Crystal & Space group & Method & Result & experimental value \\
\hline
Ag2Ti4O9 & C2/m & r2SCAN meta-GGA & theoretical direct gap Eg^dir 1.98 eV & - \\
SrGeO3 & Pm-3m & optB88-vdW & formation energy per atom -2.45 eV atom⁻¹ & - \\
Nd2ScNO3 & I4mm & MACE-MPA-0 (machine-learned potential) & formation energy per atom -2.88 eV atom⁻¹ & - \\
Mo5P3 & Pnma & r²SCAN+rVV10 & formation energy per atom -0.42 eV atom⁻¹ & - \\
Cs5SnSbP2 & Pnma & r²SCAN+rVV10 & K0 17 GPa & - \\
ScGaAl6 & Cmmm & r2SCAN meta-GGA & average Bader volume per Sc atom 11.6 Å³; average Bader volume per Ga atom 21.3 Å³; average Bader volume per Al atom 17.1 Å³ & - \\
MnPd2Co & I4/mmm & r2SCAN meta-GGA & total magnetic moment per atom 1.67 μB per atom & - \\
Cu2ZnGeSe4 & I-4 & rev-vdW-DF2 & average volume per atom 22.2 Å³/atom & Cu2ZnGeSe4 (I-42m): volume 21.73 Å³/atom (diffraction) \\
SrZnB2O5 & C2 & r2SCAN meta-GGA & E_hull 23 meV atom⁻¹; atomization energy per atom 5.93 eV atom⁻¹; density 3.97 g/cm3 & - \\
Hf4NbC5 & R-3m & r2SCAN meta-GGA & Hf 5d partial density of states at the Fermi level per eV per Hf atom 0.14; Nb 4d partial density of states at the Fermi level per eV per Nb atom 0.70; C 2p partial density of states at the Fermi level per eV per C atom 0.16 & - \\
Mo2C & Pnnm & r2SCAN meta-GGA & K0 307 GPa & Mo2C (phase not stated): bulk modulus 307 GPa \\
Ca3MgO12 & C2 & HSE06 hybrid DFT & average volume per atom 11.5 Å³/atom & - \\